First-principles data

We ran optB88-vdW on rocksalt NTi (space group Fm3̄m, no. 225) and found that its average volume per atom is 9.6 Å³ per atom. In experiments on it, the volume is 9.49 Å³/atom (diffraction). When SSbSeTl (space group Pm, no. 6) is calculated with r2SCAN+rVV10, the density is 6.47 g/cm3, the signed distance to the hull of all other phases (positive above) is 18 meV atom⁻¹ and the cohesion energy is 3.12 eV/atom. We ran r2SCAN+U on CrMnO₆Sb (space group P4₂nm, no. 102) and found that its max. atomic moment is 2.58 μB, its μ_0M is 0.00 T and its E(lowest non-FM order) − E(FM) is -7 meV per magnetic atom. When InSn (space group P4/mmm, no. 123) is calculated with PET-OMat-S (machine-learned potential), the average volume per atom is 28.0 Å³ per atom. We ran r²SCAN on B₂Ca₄Pb₃Rh₉ (space group P6̄m2, no. 187) and found that its density is 9.08 g/cm3, its cohesion energy is 4.79 eV/atom and its DOS(E_F) is 0.382 per eV per atom. When BeS₂Zn (space group P4̄m2, no. 115) (+1% uniaxial strain along [100], other dimensions held) is calculated with r²SCAN, the m_e* is 0.41 m_0. We ran HSE06@PBE on O₆Sn₅Zn (space group P4mm, no. 99) and found that its calculated bandgap energy is 0.96 eV. We ran GFN1-xTB (tight binding) on GaAl5AsP5 (space group Pmm2) and found that its K_0 is 70 GPa.